Calculated properties

HSE06 + SOC predicts that the InAlP (93.75% In)/InAsP (6.25% P) interface, coherently strained to (001)-oriented InP has a conduction-band offset (second layer minus the first layer) of -0.524 eV, a valence-band offset (first layer minus the second layer) of -0.571 eV, a calculated bandgap of the first layer of 1.483 eV and a calculated bandgap of the second layer of 0.388 eV.
r2SCAN predicts that AlSb [F-43m] has a V/N of 29.5 Å³ per atom. When it is measured, the volume is 28.86 Å³/atom (diffraction).
HSE06 predicts that perovskite TiCdO3 [Pnma] has a calculated band gap of 3.73 eV. Measurements on it find a band gap of 2.8 eV (powder, diffuse reflectance).
PET-OMat-S (machine-learned potential) predicts that Co10CuNi [Cm] has a V/N of 10.9 Å³ per atom.
r²SCAN+rVV10 predicts that ZnNdCsTe3 [Cmcm] has an elastic shear modulus of 12.5 GPa, an elastic modulus (E) of 31.5 GPa, a lateral contraction ratio ν of 0.26, a density of 5.42 g/cm3, a B of 20.1 GPa and a universal anisotropy factor AU of 2.2. As measured, it has a density of 5.45 g/cm³ (orthorhombic, 153 K, calculated from X-ray cell).
r²SCAN+rVV10 gives Sn2Rb2S5 [C2/c] an average Rb Bader charge of 0.82 e, an average Sn Bader charge of 1.61 e and an average S Bader charge of -0.97 e.
r2SCAN gives Al8Ir2Mo [Immm] an optical dielectric constant (real part, 633 nm) of 13 and an ε2 at 633 nm of 13.
r2SCAN gives Zn2AuCaGe [I4mm] a calculated band gap of 0.00 eV.
r2SCAN predicts that an a-SiO2/largely crystalline HfO2 stack with a dipole layer of 50% Ba/50% Rb oxide (remark: a learned potential made the glass) has a ΔVT of -1.640 V, an increase in stack thickness of 3.040 Å and an energy per cation relative to the crystalline oxide of -1.590 eV.
MACE-MPA-0 (machine-learned potential) predicts that InSn3O [Pm-3m] has a V/N of 23.2 Å³ per atom.
r²SCAN+D3(BJ) gives AuAgS2 [C2/m] an E_f of -0.17 eV per atom.
HSE06 predicts that N2H8Cu3P4O12F4 [P21/c] has a calculated smallest direct gap of 4.16 eV.
HSE06 gives Al2WO6 [P-31m] a calculated smallest direct gap of 4.36 eV, a density of 6.66 g/cm3 and an energy above the convex hull of competing phases of 71 meV/atom.
r2SCAN gives SmCuPb [P63mc] a phonon energy at which the cumulative resistivity at 77 K reaches 50% of its total of 11 meV.
r²SCAN+rVV10 gives a cubic Co2FeSi (110)/cubic LaRh2 (110) stack a work of separation of 3.51 J m⁻², a closest atomic contact across the interface of 2.35 Å and a contact potential Vc of 1.16 eV.
r2SCAN predicts that PuNpK2O6 [Fm-3m] has a calculated smallest direct gap of 1.16 eV and a calculated band gap with SOC of 0.86 eV.